Calculated properties

We ran DFT-r2SCAN on Ti2W [I4/mmm] and found that its ε2 at 3 eV excluding the intraband (Drude) term is 17 and its ε2 at 5 eV excluding the intraband (Drude) term is 14.

We ran DFT-r2SCAN on CrAm6Si2S14 [P3] and found that its average Bader charge of Cr is 1.36 e, its average Bader charge of Am is 1.76 e, its average Bader charge of Si is 2.72 e and its average Bader charge of S is -1.24 e.

When NaEuHgSb [F-43m] is calculated with r²SCAN+rVV10, the electron effective mass is 0.22 m_e.

When C9H8ClNO3 [P-1] is calculated with r²SCAN+D3(BJ), the cell volume per atom is 10.4 A^3/atom. Experiment gives it a volume of 10.76 Å³/atom (120 K, diffraction).

When BaNiGe (010) [Pnma] (film 4.2 angstroms in thickness) is calculated with DFT-PBEsol, the surface electron affinity is 2.40 eV.

We ran BEEF-vdW on TiMoReS6 [Cm] (remark: doubtful: it includes the strain energy of another functional's geometry) and found that its formation energy from the elements is -0.90 eV/atom.

When C9H12BNO4 [P21] is calculated with r²SCAN+rVV10 shifted to the HSE06 gap, the zero-frequency electronic refractive index is 1.75, the electronic contribution to the dielectric constant is 3.08, the refractive index at 589 nm is 1.79, the zero-frequency electronic birefringence Δn(0) is 0.229, the birefringence at 589 nm is 0.261 and the Abbe coefficient is 27.

We ran DFT-r2SCAN on La2H2TeS [P-3m1] and found that its nearest-neighbour La–H distance is 2.40 Å, its nearest-neighbour La–S distance is 3.04 Å and its nearest-neighbour H–Te distance is 3.27 Å.

We ran r²SCAN+rVV10 on In3Se [R-3m] and found that its nearest-neighbour In–Se distance is 2.90 Å and its first-neighbor distance r(In–In) is 3.08 Å.

We ran DFT-r2SCAN on Ag3Zn2Ga2 [C2/m] (remark: metallic, and in good metals electrons carry most of the heat) and found that its K/μ is 4.04, its longitudinal sound velocity vL is 3.69 km s⁻¹, its transverse sound velocity is 1.59 km s⁻¹, its mean sound velocity vm is 1.80 km s⁻¹, its θD is 211 K and its minimal lattice thermal conductivity (k_min) is 0.60 W m⁻¹ K⁻¹.

When CuNiTeSe3O10 [P1] is calculated with r²SCAN+U+rVV10, the site magnetic moment (max.) is 1.70 Bohr magnetons, the magnetisation μ0M is 0.00 T and the energy by which FM order is favored over the best competing order is -6 meV per magnetic atom.

We ran r²SCAN+rVV10 on NaTlPaCl6 [P-31c] and found that its electron effective mass is 38.00 m_e.

When Ba(PF6)2 [P-4m2] is calculated with r²SCAN and r²SCAN+rVV10, the refractive index n⊥ for polarisation normal to c is 1.356 and the n (E ∥ c) is 1.351.

We ran r²SCAN+rVV10 on cubic N2O4 [Im-3] and found that its energy above the convex hull is 0.0 meV per atom, its atomization energy per atom is 3.73 eV/atom and its calculated density is 2.09 g/cm^3. Experimentally, it has a density of 1.979 g/cm³ (solid, 78 K).

When Ta8Nb2CrMo [I4/mmm] is calculated with SevenNet-0 (machine-learned potential), the formation energy from the elements is -0.05 eV/atom.

When Ba2CaB2Se5S [P1] is calculated with DFT (LDA), the calculated VBM–CBM gap is 1.73 eV.